DFT results

PbZrO₃ (lead zirconium oxide) [P4mm], at the lattice parameters of PbTiO₃; DFT (PBEsol); computed Eg: 2.06 eV
Ga₃NP₂ [P3m1]; HSE06 hybrid DFT; computed Eg: 0.00 eV
MgPb₂S₂Se [I4/mmm]; HSEsol; computed Eg: 1.54 eV
Pb₂Hg₃SeTe₄ [Imm2], shear strain of +3.6% between the [001] and [100] directions; DFT (PBEsol); computed Eg: 0.40 eV
MoSi2-type Ti₂Pd, -0.75% biaxial strain parallel to (001); revPBE; computed Eg: 0.00 eV
Li₄UO₅ (lithium uranium oxide) [I4/m]; HSE06 hybrid DFT; computed Eg: 4.04 eV
SbTe₄SI₃ [P2₁/m]; HSE06 hybrid DFT; computed Eg: 1.29 eV
Hf-Pt compound HfPt₃ [R3̄m]; r2SCAN meta-GGA; computed Eg: 0.00 eV
KTa3S6 [P-62m]; r2SCAN+rVV10; computed Eg: 0.00 eV
Ruddlesden-Popper SrLa₂Al₂O₇; r2SCANh; computed Eg: 4.18 eV
AsNbO4 [Pmn21], +1.2% uniaxial strain along [001]; HSE06@PBE; computed Eg: 4.11 eV
MgBe₂Cl₆ (magnesium beryllium chloride) [C2/c]; r2SCAN+rVV10; computed Eg: 6.29 eV
CsPdThCl₇ (cesium palladium thorium chloride) [Pm], start: HSE06; GW (G0W0 from HSE06); computed Eg: 4.31 eV
MgZnSe₂ (magnesium zinc selenide) [P4̄m2]; DFT (PBEsol); computed Eg: 1.74 eV
BeSiN₂ [Pmc2₁]; HSE06 hybrid DFT; computed Eg: 6.41 eV
TlCuI2 [I4/mcm]; HSE06 hybrid DFT; computed Eg: 1.50 eV
CsHgBr3 [Pm-3m]; r2SCAN meta-GGA; computed Eg: 0.00 eV; vs observed: CsHgBr3 (trigonal noncentrosymmetric, P32): band gap 3.0 eV (powder, UV-vis diffuse reflectance)
In₄PSb₃ [P3m1], +1.6% biaxial strain parallel to (0001); DFT-LDA; computed Eg: 0.00 eV
ZnSO4 [I-4]; HSE06 hybrid DFT; computed Eg: 6.66 eV
beta-SnSe, uniaxial [001] strain of +1.6%; HSE06@PBE; computed Eg: 0.63 eV; vs observed: unstrained SnSe (orthorhombic distorted rocksalt): band gap 0.9 eV
TlGaS₂ (thallium gallium sulfide), sheet, both in-plane lattice constants changed by -1%; HSE06@PBE; computed Eg: 2.13 eV
epsilon-FeSi; DFT (PBE); computed Eg: 0.16 eV; vs observed: band gap 0.06 eV (B20, approximate value)
wurtzite SiGe [P6₃mc], -2.4% biaxial strain in (0001), no Poisson relaxation; GW (G0W0 from PBE); computed Eg: 0.85 eV; vs observed: Si0.5Ge0.5 (alloy, amorphous): optical gap 1.43 eV (film, hydrogenated a-Si,Ge:H, about 50 at.% Ge, magnetron sputtered, Tauc plot)
B3 AlSb, (110) surface, film 13.2 angstroms in thickness; HSE06@PBE; computed Eg: 1.29 eV; vs observed: bulk AlSb (F-43m): band gap 1.62 eV (300 K)
AsTeI [R3m]; HSE06 hybrid DFT; computed Eg: 1.44 eV
SrCu2SiSe4 [Ama2]; DFT (PBE); computed Eg: 0.96 eV
rock-salt NaCl [Fm3̄m], at 2 gigapascals; GW (G0W0 from PBE); computed Eg: 8.39 eV; vs observed: NaCl (NaCl type, Fm-3m) at ambient pressure: band gap 8.5 eV
B₄SeS₃ [Pm]; HSE06 hybrid DFT; computed Eg: 2.83 eV
Hf2Ge [I4/mcm]; r2SCAN meta-GGA; computed Eg: 0.00 eV; vs observed: band gap 0 eV (metallic, no gap)
CaLaIrI [P-3m1]; r2SCAN+rVV10; computed Eg: 0.00 eV
Be₇NbO₉F [P2]; HSE06 hybrid DFT; computed Eg: 3.36 eV
Zn₃In₂O₆ (zinc indium oxide) [R3m]; HSE06 hybrid DFT; computed Eg: 2.23 eV; vs observed: Zn3In2O6 (lamellar, wurtzite-type ZnO slabs interspersed with InO3 lamella, R-3m): band gap 2.6 eV